Computed values

## Mg2AuInS4 (space group I-42m), +2% biaxial strain in the (001) plane
HSE06 results
calculated minimum direct band gap: 2.212 eV
harmonic average of the effective mass of holes over crystal directions: 0.616 m₀
strain energy per atom: 3.126 meV atom⁻¹
average in-plane stress (tensile positive): 1.086 GPa

## Si2H6Cl5SeTa (space group Cmc21)
TASK results
calculated minimum direct band gap: 3.398 eV

## SrLi2GeS2Se2 (space group C2), -1% biaxial strain in the (001) plane
r²SCAN results
calculated minimum direct band gap: 2.034 eV

## Se2S (space group P1), -1.2% biaxial strain in the (001) plane
rev-vdW-DF2 results
calculated minimum direct band gap: 0.984 eV

## B2 Br5 Cl1 (space group Pm), 2 GPa
r2SCAN+D3(BJ) results
calculated minimum direct band gap: 4.125 eV

## B2 Pb1 Se4(100) surface (space group I422), 11.1 Å thick layer
HSE06 results
calculated minimum direct band gap: 2.351 eV

## Hf2Pt2GaBi (space group I-42d)
r²SCAN results
calculated minimum direct band gap: 0.947 eV

## C3 Si2 Ti1 (space group P3m1), 10 GPa
HSE06 results
calculated minimum direct band gap: 2.012 eV

## As1 Cs2 F6 Rb1 (space group Fm-3m), ε_biax = -1.2% in the (110) plane
r²SCAN results
calculated minimum direct band gap: 4.986 eV

## Mg1 Pb2 Se4 Sn1 (space group C2/m)
M06-HF results
calculated minimum direct band gap: 4.862 eV

## tetragonal Cu2HgI4, uniaxial [001] strain of -1.5%
RS-DDH results
calculated minimum direct band gap: 2.100 eV
measured: Cu2HgI4 (I-42m): band gap 1.96 eV (film, optical measurement)

## Ga2 Se2 Te1 (space group I41md)
DD-PBE0 results
calculated minimum direct band gap: 2.616 eV

## Ga1 In1 O3 (space group R3c)
PBE0 results
calculated minimum direct band gap: 4.205 eV
measured: Ga1 In1 O3 (β-Ga2O3 type, C2/m): band gap 3.3 eV (approximate)

## Al1 La1 O6 W1 (space group P312)
HSE06 results
calculated minimum direct band gap: 4.601 eV

## In2 N4 Sc1 Y1 (space group R3m)
r2SCAN+rVV10 results
calculated minimum direct band gap: 1.595 eV

## B1 In1 P2(11-20) surface (space group R3m), 3.6 Å thick layer
HSE06 results
calculated minimum direct band gap: 1.753 eV

## Cd1 Mg1 S3 Zn1 (space group P63mc)
HSE12 results
calculated minimum direct band gap: 3.228 eV
harmonic average of the effective mass of holes over crystal directions: 0.678 m₀

## Ge1 Ir1 Ta1 (space group F-43m), ε_biax = +2.4% in the (110) plane
GGA-PBEsol results
calculated minimum direct band gap: 1.260 eV

## Be2SnSiAs4 (space group I-4)
GGA-PBEsol results
calculated minimum direct band gap: 0.982 eV

## Pt2 S6 Zr1 (space group C2/m), uniaxial [010] strain of -1.5%
CAM-B3LYP results
calculated minimum direct band gap: 4.765 eV

## B2 N1 P1 (space group Pmn21)
HSE06 results
calculated minimum direct band gap: 1.734 eV

## NaTlO (space group R-3m)
DD-RSH-CAM results
calculated minimum direct band gap: 2.775 eV

## Cd1 O6 Zn5 (space group P3m1), with the lattice vectors of CuZn5O6
HSE06 results
calculated minimum direct band gap: 1.662 eV

## hexagonal diamond Si, (10-10) biaxial strain, ε∥ = +3%, ε⊥ = 0
HSE06 results
calculated minimum direct band gap: 1.546 eV
measured: unstrained Si (phase not stated): smallest direct gap 3.4 eV (4.2 K, at Γ point)

## C11H17NS3 (space group P1)
HISS results
calculated minimum direct band gap: 4.789 eV

## I1 Li2 O6 Y1(11-20) surface (space group R-3), 10.3 Å thick layer
HISS results
calculated minimum direct band gap: 3.930 eV

## Ag2CO3 (space group P21/m)
HISS results
calculated minimum direct band gap: 3.643 eV

## Cd1 O3 Si1 (space group R-3)
GW (G0W0 from r2SCAN) results
calculated minimum direct band gap: 4.599 eV
measured: Cd1 O3 Si1 (P21/c): band gap 5.1 eV (powder, 10 K, synchrotron UV-VUV luminescence excitation edge)

## LiBa2CuO4 (space group P4/mmm)
HSE06 results
calculated minimum direct band gap: 2.348 eV

## Lu2O3 (space group R-3c), (0001) surface, 4.9 Å film
HISS results
calculated minimum direct band gap: 4.180 eV
measured: bulk Lu2O3 (cubic, Ia-3): band gap 5.8 eV

## eitelite Na2MgC2O6
LDA results
calculated minimum direct band gap: 4.502 eV

## MgHgZn3Se5 (space group R3m)
HSE06 results
calculated minimum direct band gap: 1.302 eV